{"compound": "Bi2SbTe3", "space_group": "P-3m1", "method": "PET-OMat-S+D3(BJ) (machine-learned potential)", "volume per atom [Å^3/atom]": 33.0}
{"compound": "TiBr2Cl", "space_group": "P1", "method": "rVV10", "volume per atom [Å^3/atom]": 26.0}
{"compound": "Ag3VTe4 (silver vanadium telluride)", "space_group": "P-43m", "method": "AM05", "volume per atom [Å^3/atom]": 31.6}
{"compound": "Cr-Tl compound Cr2Tl", "space_group": "I4/mmm", "method": "DFT-LDA", "volume per atom [Å^3/atom]": 14.3}
{"compound": "MgZnPbSnS4", "space_group": "P2/m", "system": "+2.4% uniaxial strain parallel to [010]", "method": "BEEF-vdW", "volume per atom [Å^3/atom]": 22.2}
{"compound": "GeAs4O12", "space_group": "Pbcn", "method": "r²SCAN", "volume per atom [Å^3/atom]": 15.7}
{"compound": "Bi2ScAlO6 (bismuth scandium aluminum oxide)", "space_group": "R3", "system": "biaxial ε∥ = -0.75%, (0001) plane", "method": "GGA-PBEsol", "volume per atom [Å^3/atom]": 12.1}
{"compound": "Mg3LaY2Zn6In3", "space_group": "C2", "method": "r²SCAN", "volume per atom [Å^3/atom]": 21.4}
{"compound": "Sr-Al compound Sr3Al", "space_group": "P4/mmm", "method": "GGA-PBEsol", "volume per atom [Å^3/atom]": 40.3}
{"compound": "tetragonal Ru2Si3", "method": "r²SCAN", "volume per atom [Å^3/atom]": 13.7, "observed": "volume = 13.47 Å³/atom (diffraction)"}
{"compound": "Mg3CdSe4", "space_group": "P-43m", "method": "r2SCAN+rVV10", "volume per atom [Å^3/atom]": 26.6}
{"compound": "Sr2V3O9 (strontium vanadium oxide)", "space_group": "Cc", "method": "r2SCAN+U", "volume per atom [Å^3/atom]": 13.2}